Within r²SCAN+U, a random alloy of Ni0.5Cu0.5WO4 (space group P2/c) is found to have a volume of 10.8 Å³/atom.
Hg1 O7 P2 Pd1 (space group C2/c) was studied in r²SCAN + SOC (remark: The undoped crystal's own electrons and holes change the coefficient by 10 μV/K or more up to 10¹⁸ per cm³ at 900 K, and the second set's often at heavier doping and lower temperature too. Those values hang on the gap, and on giving electrons and holes the same relaxation time. r2SCAN usually makes a gap too narrow. HSE06 gives these bands a gap of 3.38 eV; The holes are so heavy that they may hop rather than move in bands, which the calculation assumes), where its undoped Seebeck coefficient (900 K) equals -639 μV/K.
Within r2SCAN meta-GGA, intermetallic MnRuRhGa (space group F-43m) is found to have a reflectance (450 nm) of 50 %, a reflectance (550 nm) of 52 %, a reflectance (633 nm) of 55 % and a reflectance (650 nm) of 55 %.
Al6Si5 (aluminum silicide) (space group R-3c) was studied in vdW-DF3-opt2, where its theoretical smallest direct gap equals 0.958 eV.
Within r²SCAN + SOC, In3GaP4 (indium gallium phosphide) (space group P-43m) is found to have a undoped Seebeck coefficient with scattering by density of states (900 K) of -628 μV/K.
C(As) in As1 P3 Si2 Zn2 (space group C2) was studied in HSE06 hybrid DFT, where its transition level above valence band (0/-1) equals 0.04 eV and its transition level below conduction band (0/-1) equals 1.86 eV.
Within r2SCAN meta-GGA, bcc Fe (space group Im-3m) is found to have a shear modulus of 66.5 GPa, a Young's modulus of 177 GPa, a Poisson ratio of 0.33, a density of 7.88 g/cm³, a hydrostatic bulk modulus of 177 GPa and a universal anisotropy index of 1.3. In experiments on Fe (Im-3m), the shear modulus is 81.6 GPa (bcc), the Young's modulus is 212 GPa (polycrystal, 293 K, flexural resonance), the Poisson's ratio is 0.29 (polycrystal, 295 K), the density is 7.86 g/cm³ (bc cubic, 293 K) and the bulk modulus is 168.3 GPa (isothermal).
SrMn2Si2 (strontium manganese silicide) (space group I4/mmm) was studied in r2SCAN meta-GGA, where its reflectance (450 nm) equals 43 %, its reflectance (550 nm) equals 55 %, its reflectance (633 nm) equals 47 % and its reflectance (650 nm) equals 46 %.